## YAu2Zn2Ga2 (R-3m)
DFT-r2SCAN results
plasma energy: 5.58 eV
rms Fermi velocity ⟨v_F²⟩^(1/2): 8.20 ×10⁵ m/s
ρ0λ product: 13.5 ×10⁻¹⁶ Ω m²
ωp,min: 4.58 eV
maximum plasma frequency: 6.02 eV
ρλ product along the best axis: 11.7 ×10⁻¹⁶ Ω m²

## Mg5Au2In2 (Cmce)
DFT-r2SCAN results
lightness (L*): 93
CIELAB a*: 0.00
b*: 0.00
metric chroma C*ab: 0.00

## monoclinic Cu2GeS3, neutral S monovacancy (V_S)
DFT-r2SCAN results
vacancy-induced change in total magnetic moment: 0.00 μ_B

## type-I clathrate Ba4Au3Si20
DFT-r2SCAN results
vibrational Helmholtz free energy at 50 K: 44 meV per atom
vibrational Helmholtz free energy at 100 K: 40 meV per atom
vibrational Helmholtz free energy at 200 K: 25 meV per atom
vibrational Helmholtz free energy at 298 K: 0.0 meV per atom
vibrational Helmholtz free energy at 600 K: -117 meV per atom
vibrational Helmholtz free energy at 1000 K: -329 meV per atom

## Ti3WCo2Ge3 (Amm2)
HISS results
calculated band gap: 0.00 eV

## Cs3Mg2CdF9 (P-3m1)
r2SCAN shifted to the HSE06 gap results
direct-transition absorption onset at α = 1 × 10⁴ cm⁻¹: 7.47 eV
calculated absorption edge offset above Eg: 0.07 eV
direct-transition absorption onset at α = 10 × 10⁴ cm⁻¹: 7.94 eV
α_dir(589 nm): 0.00 per μm
theoretical maximum power conversion efficiency of a 0.5 μm thick solar cell from direct absorption: 0.0 %

## RhAl3S6 (R-3), under uniaxial strain of +0.8% in the [0001] direction
DFT-PBEsol results
remark: without LO-TO splitting
top zone-centre optical mode: 397 1/cm

## Nd2TeS2 (P-3m1)
r2SCAN+rVV10 results
mean atomic volume: 28.7 A^3/atom
observed: volume = 28.33 Å³/atom (diffraction)

## BiNiB3O7 (Aem2)
r2SCAN+U shifted to the HSE06 gap results
long-wavelength refractive index: 1.97
electronic contribution to the dielectric constant: 3.89
real refractive index (589 nm): 2.01
zero-frequency electronic birefringence Δn(0): 0.034
589 nm birefringence: 0.039
constringence: 37

## Tm2Ni2Al (Immm)
DFT-r2SCAN results
plasma energy: 4.11 eV
rms Fermi velocity ⟨v_F²⟩^(1/2): 4.66 ×10⁵ m/s
ρ0λ product: 14.5 ×10⁻¹⁶ Ω m²
ωp,min: 2.73 eV
maximum plasma frequency: 5.31 eV
ρλ product along the best axis: 9.86 ×10⁻¹⁶ Ω m²

## C2/c Cu6Sn5(001) on R3m GeTe(11-20)
r2SCAN+rVV10 results
smallest cross-interface atomic separation: 2.46 angstrom

## BaFeNpO5 (C2/c)
r2SCAN+U results
unsigned on-site spin magnetic moment (Fe, w/ SOC): 3.32 μ_B
unsigned on-site spin magnetic moment (Np, w/ SOC): 0.99 μ_B
total spin moment (SOC included): 4.94 μB per formula unit

## CaGeO3 wollastonite (P-1)
DFT-r2SCAN results
vibrational Helmholtz free energy at 50 K: 69 meV per atom
vibrational Helmholtz free energy at 100 K: 67 meV per atom
vibrational Helmholtz free energy at 200 K: 58 meV per atom
vibrational Helmholtz free energy at 298 K: 41 meV per atom
vibrational Helmholtz free energy at 600 K: -47 meV per atom
vibrational Helmholtz free energy at 1000 K: -217 meV per atom

## AlSe (C2/m)
r2SCAN+rVV10 results
mh at 20° to [100]: 0.19 m0
hole effective mass along the b axis: 1.8 m0
hole effective mass at 20 degrees from the direction perpendicular to the ab plane: 2.0 m0

## MgTi2In3 (P4/mmm)
DFT-r2SCAN results
Fermi-level density of states: 0.50 per eV per atom

## YRhIrB2 (I-4m2)
DFT-r2SCAN results
average Bader charge of Y: 1.83 e
average Bader charge of Rh: -0.52 e
average Bader charge of Ir: -0.91 e
average Bader charge of B: -0.20 e

## VCoPd (C2/m)
DFT-r2SCAN results
worst-axis resistivity scaling figure of merit ρ0 × λ: 44.0 ×10⁻¹⁶ Ω m²

## Sr3Al2WO9 (P-3m1), n-type conduction
HSE06 + SOC results
absolute Seebeck coefficient S(T = 600 K) at doping level N = 1e+18 cm⁻³: -715 μV/K
absolute Seebeck coefficient S(T = 600 K) at doping level N = 1e+19 cm⁻³: -518 μV/K
absolute Seebeck coefficient S(T = 600 K) at doping level N = 1e+20 cm⁻³: -330 μV/K
absolute Seebeck coefficient S(T = 600 K) at doping level N = 1e+21 cm⁻³: -178 μV/K

## NaTa(AsO4)2 (C2/m)
DFT-r2SCAN results
EFG Vzz (Na): -1.49 ×10²¹ V/m²
quadrupole asymmetry parameter for sodium: 0.34
size of the Na NMR quadrupolar coupling CQ: 3.74 MHz
frequency of the uppermost Na NQR line: 1.90 MHz
EFG Vzz (Ta): -13.5 ×10²¹ V/m²
quadrupole asymmetry parameter for tantalum: 0.71

## YTaRh2 (P4/mmm)
DFT-r2SCAN results
EFG Vzz (Y): -12.3 ×10²¹ V/m²
quadrupole asymmetry parameter for yttrium: 0.00
EFG Vzz (Ta): 8.71 ×10²¹ V/m²
quadrupole asymmetry parameter for tantalum: 0.00
size of the Ta NMR quadrupolar coupling CQ: 668 MHz
frequency of the uppermost Ta NQR line: 143 MHz

## PdO2 (Cmce)
r2SCAN+rVV10 results
a-axis electron effective mass: 0.68 m0
me* along b: 1.0 m0
c-axis electron effective mass: 1.0 m0

## CdGaBO4 (I-4)
DFT-r2SCAN results
mean atoms-in-molecules (AIM) basin volume for Cd: 15.7 Å³
mean atoms-in-molecules (AIM) basin volume for Ga: 8.7 Å³
mean atoms-in-molecules (AIM) basin volume for B: 1.2 Å³
mean atoms-in-molecules (AIM) basin volume for O: 14.1 Å³

## skutterudite Ge3Ir2S3, Ge monovacancy (V_Ge), Wyckoff site 18f, x = 0.02, y = 0.18, z = 0.34, optimal growth conditions for forming this defect
r2SCAN with HSE06 band edges results
formation energy (EF = Eg/2): 2.21 eV

## CeGaO3 (R-3c)
DFT-PBEsol results
formation enthalpy: -2.65 eV atom⁻¹

## BeZnTe2 (010) surface (Pmc2_1), 21.4 Å thick film
WC results
surface electron affinity χ: 3.38 eV

## La2RhAu3Al4 (P-4m2)
DFT-r2SCAN results
shear modulus: 35.6 GPa
Young's modulus E: 96.1 GPa
Poisson coefficient: 0.35
volumetric mass density: 8.84 g cm⁻³
bulk modulus B: 106 GPa
universal anisotropy index A^U: 0.69

## Ag2Zr(SeO3)2F2 (131) surface (Cmce), F-terminated, with SeO2 beneath, from the bulk band edges
DFT-r2SCAN results
surface electron affinity χ: 3.68 eV

## ordered In1.75Ga0.25O3 (R-3)
DFT-r2SCAN results
mean atomic volume: 12.7 A^3/atom

## CoSc2SnO6 (R3)
r2SCAN+U results
Néel temperature TN: 3.9 K
mean-field estimate of the ordering temperature: 5.0 K
paramagnetic Curie–Weiss temperature: -0.71 K
energy span of the magnon dispersion: 1.1 meV
largest spin-wave velocity: 0.35 km/s
lowest magnon velocity: 0.28 km/s

## Sr3Ni4In4 (I-43m)
DFT-r2SCAN results
volume-normalized absorption cross section of a small nanosphere in water (400–700 nm): 24 μm²/μm³
volume-normalized absorption cross section of a small nanosphere in water (700–1350 nm): 7.7 μm²/μm³

## La5Ni6 (Cmmm)
DFT-r2SCAN results
5d orbital population per La atom (occupied states): 2.3
occupied La 5d band center relative to the Fermi level: -2.09 eV
4f orbital population per La atom (occupied states): 0.2
occupied La 4f band center relative to the Fermi level: -1.64 eV
3d orbital population per Ni atom (occupied states): 8.9
occupied Ni 3d band center relative to the Fermi level: -1.85 eV

## Cr3(PO4)2 (P2_1/c), neutral O monovacancy (V_O), lattice site 4e, (x, y, z) = (0.22, 0.67, 0.82), at the O-rich chemical potential
r2SCAN+U results
change in total magnetization: 0.0 μ_B